Simulation summary

Compound & Symmetry & Case & Theory & Remark & Result & expt. \\
\hline
KSnO$_{3}$ & P4mm & - & DFT (r2SCAN) & - & D(E) averaged from about 0.2 eV below to about 0.2 eV above E$_{F}$ 1.270 states/eV per atom; direction-averaged Drude plasma frequency 2.141 eV; in-plane Drude plasma frequency 2.614 eV; intraband plasma energy for polarisation parallel to the c axis 0.301 eV; (ρλ)_avg over directions 19.80 10⁻¹⁶ Ω m²; in-plane ρ$_{0}$ × λ (⊥ c) 13.70 10⁻¹⁶ Ω m² & - \\
EuAsO$_{2}$Br & P2$_{1}$/m & - & DFT (r2SCAN) & - & CBM effective mass 0.94 m_e & - \\
Pt5AgP & P4/mmm & - & DFT (r2SCAN) & - & d$_{NN}$(Pt–P) 2.43 Å; d$_{NN}$(Pt–Ag) 2.77 Å & - \\
interface between Zr$_{2}$Pd and H-terminated diamond (111) & - & - & DFT (r2SCAN) & - & interfacial energy σ 0.56 J m-2 & - \\
(11-20)-oriented LiNbO3-type MgSnO$_{3}$ surface & - & O-terminated, with 2 O beneath, from the bulk band edges & DFT (r2SCAN) & - & surface ionization energy 8.3 eV & - \\
MgSnBi2 & I-42d & - & r2SCAN+rVV10 & - & small-sphere absorption in water over the 400–700 nm range 10 μm²/μm³; small-sphere absorption in water over the 700–1350 nm range 4.4 μm²/μm³ & - \\
CoGe$_{2}$ & C2/m & - & hybrid DFT (HSE06) & - & computed bandgap 0.0 eV & CoGe2 (phase not stated): band gap 0 eV (metallic, no gap) \\
WNi$_{2}$Pt$_{6}$ & C2/m & - & DFT (r2SCAN) & - & density of states at the Fermi level with spin-orbit coupling 0.77 per eV per atom; atomisation energy per atom including spin-orbit effects 5.46 eV/atom & - \\
Na$_{2}$MgZnB$_{2}$N$_{4}$ & C222 & - & DFT (PBEsol) & - & hole effective mass m$_{h}$* harmonically averaged over directions 1.252 m_e; maximum zone-centre vibrational frequency of the computational cell 1702 cm-1 & - \\
BaSr$_{2}$CaTe$_{4}$ & P2/m & - & r2SCAN + spin-orbit coupling & - & valence-band spin splitting 0.00 meV; valence-band spin-splitting coefficient α 0.00 eV Å; SOC-induced conduction-band spin splitting 0.00 meV; conduction-band spin-splitting coefficient α 0.00 eV Å & - \\
Nb$_{8}$Ru & I4/mmm & - & DFT (r2SCAN) & - & zz component of the Ru electric-field-gradient tensor in its principal axis system 6.96 ×10²¹ V/m²; asymmetry parameter of the electric field gradient at Ru 0.00; absolute value of the nuclear quadrupole coupling constant of ruthenium 77.5 MHz; frequency of the uppermost Ru NQR line 23.2 MHz & - \\
BaHo2CuO5 & Pnma & - & HSEsol & in its own antiferromagnetic order; 4f moments left out & magnetic moment per atom 0.0 Bohr magnetons per atom & - \\
Rb$_{2}$OsF$_{6}$ & P-3m1 & - & DFT (r2SCAN) & - & ⟨q$_{Bader}$⟩(Rb) 0.93 e; ⟨q$_{Bader}$⟩(Os) 2.31 e; ⟨q$_{Bader}$⟩(F) -0.69 e & - \\
monolayer molybdenum trioxide stacked on monolayer hafnium nitride bromide & - & - & r2SCAN+rVV10 & unreliable, as it has next to no gap & interface binding energy 9.76 meV Å⁻² & - \\
MgZr$_{2}$Rh$_{5}$B$_{2}$ & P4/mbm & - & DFT (r2SCAN) & - & L* (CIELAB colour) 76; CIELAB a* 2; b* 5; chroma in the CIE L*a*b* colour space 5 & - \\
Ga$_{3}$AlN$_{4}$ & I-42m & neutral Ga vacancy defect (VGa) (site 2 of 2), 32-atom host supercell, chemical potentials taken from the elemental phases & DFT (r2SCAN) & - & E$_{f}$ 7.4 eV & - \\
SrZn$_{2}$Sb$_{2}$ & Amm2 & - & r2SCAN+rVV10 & - & mean atomic volume 27 Å3/atom & SrZn2Sb2 (P-3m1): volume 27.06 Å³/atom (diffraction) \\
KMnF$_{4}$ & P2$_{1}$/c & - & r2SCAN+U and HSE06 & - & static k value 6 & - \\
Rb$_{2}$TlSb & P2$_{1}$/m & - & hybrid DFT (HSE06) & - & computed smallest valence-to-conduction band separation at the same k-point 0.90 eV; computed SOC-corrected band gap 0.81 eV; computed direct band gap with SOC 0.82 eV & - \\
zircon-type ScPO$_{4}$ & - & O-site N (NO) & r2SCAN with HSE06 band edges & - & zero-phonon transition energy for electron capture by the q = 0 defect 4.12 eV & - \\
(01-11)-oriented InGaTe surface & P3m1 & - & the study of adsorption in HSE06 (starting from r2SCAN's structures) & on one of two sides that nearly tie & CO adsorption energy (HSE06) -0.01 eV & - \\
Al0.6875Ga0.3125As0.6875P0.3125/Zn0.8125Mg0.1875S0.25Se0.75 on GaAs(110) & - & - & HSE06 + spin-orbit coupling & this method failed a lab check: barrier for electrons & CBO (Zn$_{0.8125}$Mg$_{0.1875}$S$_{0.25}$Se$_{0.75}$ − Al$_{0.6875}$Ga$_{0.3125}$As$_{0.6875}$P$_{0.3125}$) -0.219 eV & - \\
monolayer MoSi$_{2}$N$_{4}$ stacked on monolayer copper tungsten sulfide & - & - & r2SCAN+rVV10 & - & interface binding energy 15.5 meV Å⁻²; interface spacing 3.20 Å; potential step due to the interface dipole -0.0852 eV & - \\
TiSSe & - & sheet, +4% uniaxial strain in its plane, at right angles to a shortest lattice vector & DFT-LDA & - & work function Φ 5.6 eV & - \\
BaSrMg$_{2}$F$_{8}$ & I-4 & - & DFT (r2SCAN) & signs depend on the cell's orientation & r$_{51}$^ion 0.35 pm/V; r$_{13}$^ion 0.18 pm/V; r$_{41}$^ion 0.04 pm/V; r$_{63}$^ion 0.04 pm/V & - \\
LaRhIr & Imma & - & DFT (r2SCAN) & - & room-temperature resistivity 38 μΩ cm & - \\
spinel Sn$_{3}$N$_{4}$ & Fd-3m & - & DFT (r2SCAN) & - & average atomic basin volume of tin from Bader analysis 12.2 Å³; average atomic basin volume of nitrogen from Bader analysis 13.9 Å³ & - \\
SrAl$_{2}$Se$_{4}$ & Cccm & - & r2SCAN+rVV10 & - & computed bandgap 3.6 eV & - \\
SrMg$_{3}$ & R-3m & - & DFT (r2SCAN) & - & 450 nm reflectance 71 %; 550 nm reflectance 69 %; 633 nm reflectance 71 %; 650 nm reflectance 72 % & - \\
C$_{4}$H$_{32}$N$_{2}$O$_{20}$P$_{4}$Zn & P-1 & - & r2SCAN+rVV10 & - & absolute value of the nuclear quadrupole coupling constant of zinc 8.60 MHz; frequency of the uppermost Zn NQR line 2.51 MHz & - \\
AlB$_{2}$P$_{3}$ & P3m1 & - & DFT (r2SCAN) & - & lattice parameter a 3.409 Å; lattice parameter c 8.614 Å; mass density 2.711 g/cc; average distance from each atom to its closest neighbor 2.029 Å; shortest P nearest-neighbour distance 1.966 Å; longest center-to-vertex distance in the P coordination polyhedron 2.066 Å & - \\
Cd$_{3}$BeSe$_{4}$ & P-43m & - & GW (G0W0@r2SCAN) & - & computed bandgap 2.4 eV & - \\